{"formula": "Ti6W3Co2Ni", "sg": "Cmmm", "xc": "BLYP", "calculated band gap [eV]": 0.0}
{"formula": "Ag4Ga2Zn", "sg": "Immm", "xc": "r2SCAN", "real relative permittivity (n² − k²) at 633 nm": -21, "ε_2 at 633 nm": 17}
{"formula": "Ba2CaNiSr", "sg": "P4/mmm", "xc": "r2SCAN", "worst-axis resistivity scaling figure of merit ρ_0 × λ [×10⁻¹⁶ Ω m²]": 35.3}
{"formula": "Er4Ge6Ir7", "sg": "Im-3m", "xc": "r2SCAN", "electron occupation of the 4p subshell per germanium atom": 2.9, "barycentre of the filled part of the Ge 4p band referenced to the Fermi energy [eV]": -3.84}
{"formula": "GaSe", "sg": "F-43m", "xc": "PBEsol+D3(BJ)", "mean atomic volume [Å³/atom]": 27, "experiment": "GaSe (P63/mmc): volume = 24.13 Å³/atom (diffraction)"}
{"formula": "Al16Hf4Ni3", "sg": "P4/mmm", "xc": "r2SCAN", "hyperbolic bandwidth [eV]": 0.00, "mean imaginary part of the interband dielectric function from 800 to 2500 nm": 45}
{"formula": "La2Pd2Au", "sg": "Cmmm", "xc": "r2SCAN", "real relative permittivity (n² − k²) at 633 nm": -0.78, "ε_2 at 633 nm": 12}
{"formula": "Al5As3BN3", "sg": "P3m1", "case": "P incorporated on the N sublattice (P_N) (site 1 of 3), site fraction 1/12", "xc": "LDA", "remark": "doubtful: it includes the strain energy of another functional's geometry", "substitution energy E_sub [eV]": 1.7}
{"formula": "HNdOSe", "sg": "P21/m", "xc": "r2SCAN", "energy separation ΔE to the next valence band [eV]": 0.06}
{"formula": "TaRuIrPt", "sg": "Pmmm", "case": "193Ir Mössbauer spectrum", "xc": "r2SCAN", "δ(Ir) relative to metallic Ir [mm/s]": 0.58}
{"formula": "Ba2In2O6Sr", "sg": "I4/mmm", "case": "(0 0 1) surface, O termination above Ba", "xc": "r2SCAN", "shift of the outer O atoms toward the vacuum, relative to the slab midplane [Å]": -0.02}
{"formula": "monoclinic O7P2Si", "case": "(0 0 1) surface, O termination above O, from the bulk band edges", "xc": "r2SCAN", "E_vac − E_CBM [eV]": 3.7}
{"formula": "Au5Bi2", "sg": "C2/m", "xc": "r2SCAN", "mean atomic volume [Å³/atom]": 22}
{"formula": "zincblende HgSe", "sg": "F-43m", "case": "(111) plane strained biaxially by -3%", "xc": "SCAN", "strain energy [meV/atom]": 13.65, "average in-plane stress (σ_xx + σ_yy)/2 (tensile > 0) [GPa]": -2.457}
{"formula": "KNa3O5W", "sg": "C2/m", "case": "temp. 300 K", "xc": "r2SCAN", "median mean free path of heat carriers [nm]": 14, "median v_g of heat-carrying phonons [km/s]": 2.3, "median relaxation time of heat-carrying phonons [ps]": 5.5}
{"formula": "NpO6PaTl", "sg": "Imma", "xc": "r2SCAN", "mean Bader charge on thallium atoms [e]": 0.85, "mean Bader charge on protactinium atoms [e]": 3.01, "mean Bader charge on neptunium atoms [e]": 2.87, "mean Bader charge on oxygen atoms [e]": -1.12}